According to DFT-HSE06, Na2PdSe2 (Cmc2_1) has a calculated bandgap of 1.6 eV.
According to DFT-r2SCAN, Na5Ir2(HF2)F10 (C2) (no spin) has a mean atomic volume of 12 A^3/atom.
At the r2SCAN+rVV10 level, NbOI2 (C2) shows an electron band mass of 0.87 m0.
At the r2SCAN+rVV10 level, the (001) facet of ThZr3Bi (I4/mmm) shows a work function of 2.6 eV.
According to r2SCAN+rVV10, NaSb(PO4)2 (C2/m) has a density of 3.77 g/cm³, a formation energy with respect to competing phases of 9 meV/atom and a cohesive energy per atom of 4.99 eV atom⁻¹.
At the r2SCAN, from the optical spectrum level, YSc2Te3 (P6_3/mmc) shows an intraband plasma energy ħω_p of 3.26 eV.
According to PBE force theorem, Co6P (P4/mmm) (transition: Curie) has a θCW (magnetic force theorem) of 1103 K, a magnon bandwidth from the magnetic force theorem of 687 meV and a spin-wave stiffness D from the magnetic force theorem of 453 meV Å².
At the DFT-PBEsol level, tetragonal LiInO2 (under biaxial strain of +1% in the (001) plane) shows a calculated lowest direct bandgap of 2.506 eV.
According to DFT-r2SCAN, MgMnGe (F-43m) has a density of 4.25 g/cm³, a formation energy with respect to competing phases of 105 meV/atom and a cohesive energy per atom of 3.14 eV atom⁻¹.
According to r2SCAN+rVV10, BiTiO3Cl (C2/m) has a magnetization M of 0.0 μ_B/atom.
At the DFT-r2SCAN level, NaBa3N (Pm-3m) shows a formation energy of -0.2 eV atom⁻¹.
At the HSE06 with charge correction, and PBE+U band edges corrected to HSE06 level, Zn in AlN shows a transition level referenced to the VBM of 0.9223 eV.
At the DFT-HSE06 level, ordered In0.6Al0.4P0.4As0.6 (R3m) shows a calculated lowest direct bandgap of 1.444 eV.
At the DFT-r2SCAN level, Mo2B4C (P6_3/mmc) shows a density of 6.64 g/cm³, a formation energy with respect to competing phases of 163 meV/atom, a cohesive energy per atom of 6.46 eV atom⁻¹ and a total density of states (TDOS) at EF of 0.12 per eV per atom.
According to DFT-r2SCAN, the (110) surface of PdPtAg (Imm2) has a work function of 5.2 eV.
According to DFT-r2SCAN, Ni3InGaS2 (R-3m) has a phonon-limited resistivity at room temperature along the most conductive direction (r2SCAN) of 22.14 μΩ-cm, a r2SCAN electrical resistivity anisotropy ratio (max/min) of 1.58, a phonon-limited resistivity at 77 K from the Ziman formula (r2SCAN) of 4.27 μΩ-cm, a phonon-limited (1/ρ)(dρ/dT) at room temperature from r2SCAN of 0.37 % per K, an electron mean free time in the Drude model at room temperature of 19.5 fs and a ħω_p (r²SCAN) of 3.15 eV.
At the DD-r2SCANH level, K2P3 (Fmmm) shows a calculated bandgap of 1.9 eV.
At the r2SCAN+rVV10 level, hexagonal ZnIn2S4 (P3m1) shows an electron density-of-states effective mass of 0.18 m0, an effective electron mass mn* in the direction of lowest mass of 0.16 m0, an electron effective mass in the heaviest direction of 0.20 m0, an energy separation to the next conduction band at the CBM of 1.50 eV, a density of states effective mass of holes mdh of 2.45 m0 and a hole effective mass in the lightest direction of 0.55 m0.
According to DFT-r2SCAN, ThCr2Si2-type LaCo2Si2 has a cohesive energy per atom of 5.19 eV atom⁻¹.
According to DFT-r2SCAN, ThRh2B2C (I4/mmm) has a mean atomic volume of 13 A^3/atom.
At the DFT-r2SCAN level, BaSrWO5 (P2_1/m) shows a bulk modulus B of 47 GPa.
At the a learned potential, quasi-harmonic to first order, on a structure that the potential relaxed and DFT didn't level, Nb3Te4 (P63/m) shows a direction-averaged linear CTE at room temperature (MLIP) of 9.4 10⁻⁶/K, an average coefficient of linear thermal expansion between 300 and 1000 K from a machine-learned interatomic potential of 9.7 10⁻⁶/K, a Grüneisen parameter γ at room temperature (MLIP) of 1.23, a thermal pressure coefficient at room temperature from a machine-learning potential of 1.90 MPa/K, a linear thermal expansion coefficient along the a axis at room temperature from a machine-learning potential of 8.3 10⁻⁶/K and a coefficient of thermal expansion in the b direction at room temperature calculated with a machine learning interatomic potential of 8.3 10⁻⁶/K.
According to DFT-PBEsol, LiAlSi (P4/nmm) (remark: doubtful) has a phonon-limited in-plane resistivity ρab at room temperature of 60.02 μΩ-cm, an e-ph coupling constant of 0.371 and a mean free path le of conduction electrons at room temperature of 6.381 nm.
According to DFT-HSE06, antifluorite Li2S has a mean atomic volume of 15 A^3/atom. As measured, Li2S (Fm-3m) has a volume of 15.62 Å³/atom (diffraction).